DFT results

| Crystal | Space group | Case | Theory | Remark | Result | observed |
|---|---|---|---|---|---|---|
| GeTe (germanium(II) telluride) | R$\bar{3}$m, No. 166 | - | HSE06 | - | calculated band gap 0.00 eV | GeTe (distorted rock salt, R3m): band gap 0.6 eV |
| Y2ZrSb3 | I4/mmm | - | r²SCAN+rVV10 | - | field gradient Vzz (Y) 1.61 ×10²¹ V/m²; field gradient's asymmetry (Y) 0.00; field gradient Vzz (Zr) -4.46 ×10²¹ V/m²; field gradient's asymmetry (Zr) 0.00; quadrupole coupling size (Zr) 19.0 MHz; highest NQR line (Zr) 5.69 MHz | - |
| Ga$_{3}$ZnMg$_{3}$Ge$_{2}$ | P$\bar{6}$2m, No. 189 | - | r2SCAN | metallic, and in good metals electrons carry most of the heat | bulk over shear modulus 3.46; longitudinal sound speed 4.24 km/s; transverse sound speed 1.94 km/s; mean sound speed 2.18 km/s; Debye temperature 248 K; minimum lattice thermal conductivity 0.65 W/(m K) | - |
| SnAu$_{4}$Sr$_{2}$Ge$_{3}$ | P$\bar{4}$m2, No. 115 | tin-119 Mössbauer spectra | r2SCAN | - | isomer shift against CaSnO3 or SnO2 (Sn) 2.11 mm/s; quadrupole splitting (Sn) 0.95 mm/s; field gradient Vzz (Sn) -11.4 ×10²¹ V/m²; field gradient's asymmetry (Sn) 0.00 | - |